| Crystal | Space group | Case | Functional | Remark | Result | measured |
|---|---|---|---|---|---|---|
| Ti2O9P2 | P-1 | Cl substituting for O, 2i site at (0.13, 0.78, 0.98), under the growth conditions most favorable for the defect | r2SCAN with HSE06 band edges | further charges may be stable | E_form at the VBM (q = +1) -2.48 eV; E_form at the VBM (q = 0) 1.06 eV | - |
| AlMo3V4 | P4/mmm | - | r2SCAN | - | magnitude of CQ(Al) 0.568 MHz; Al NQR frequency ν_NQR (highest line) 0.170 MHz | - |
| SrPdInGa | R3m | - | r2SCAN | - | EFG Vzz (Sr) -3.27 ×10²¹ V/m²; EFG asymmetry parameter η at the Sr site 0.00; magnitude of CQ(Sr) 24.1 MHz; Sr NQR frequency ν_NQR (highest line) 4.02 MHz; EFG Vzz (Pd) 7.68 ×10²¹ V/m²; EFG asymmetry parameter η at the Pd site 0.00 | - |
| PbFCl-type strontium fluorochloride | - | - | LAK | - | mean atomic volume 20.0 Å3/atom | volume = 19.74 Å³/atom (diffraction) |
| film of NbAu2 (10-10) on Mo2C (010) | - | - | r2SCAN+rVV10 | - | work per unit area to separate the interface into two free surfaces 4.92 J m-2; shortest interfacial contact distance 2.12 Å | - |
| In2Ag8Cu | C2/m | - | r2SCAN | - | average volume of copper atoms by Bader partitioning 13.8 Å^3; average volume of silver atoms by Bader partitioning 17.9 Å^3; average volume of indium atoms by Bader partitioning 18.8 Å^3 | - |
| CuRhO2 | P63/mmc | at 600 K | r2SCAN | - | median MFP of heat-carrying phonons 41 nm; median group velocity vg of the heat carriers 3.4 km s⁻¹; median phonon lifetime (heat-carrying modes) 11 ps | - |
| copper(I) dichromate | Fdd2 | - | r2SCAN+U | - | magnitude of CQ(Cr) 17.4 MHz; Cr NQR frequency ν_NQR (highest line) 9.52 MHz | - |
| TiSc2Li2S6 | C2/m | - | r2SCAN | - | EFG Vzz (Li) -0.031 ×10²¹ V/m²; EFG asymmetry parameter η at the Li site 0.29; magnitude of CQ(Li) 0.030 MHz; Li NQR frequency ν_NQR (highest line) 0.015 MHz; EFG Vzz (Sc) 0.60 ×10²¹ V/m²; EFG asymmetry parameter η at the Sc site 0.34 | - |
| 2H-WTe2 | P63/mmc | W vacancy, in the growth that favours it most | r2SCAN+rVV10 with HSE06 band edges | - | E_form at the VBM (q = -4) 7.07 eV | - |
| Au2Ca5Sb | I4/mcm | - | r2SCAN | - | shear modulus μ 19.5 GPa; Young's modulus 50.2 GPa; Poisson coefficient 0.29; density 5.15 g/cm^3; B 38.6 GPa; universal anisotropy index A^U 0.57 | - |
| C14H13AgBF4N5 | P-1 | (001) facet, top layer H (out of CH), then H (out of AgH), Ag (out of AgH), C (out of CH) and C, from the bulk band edges | r2SCAN+rVV10 | - | surface ionization potential (IP) 5.11 eV | - |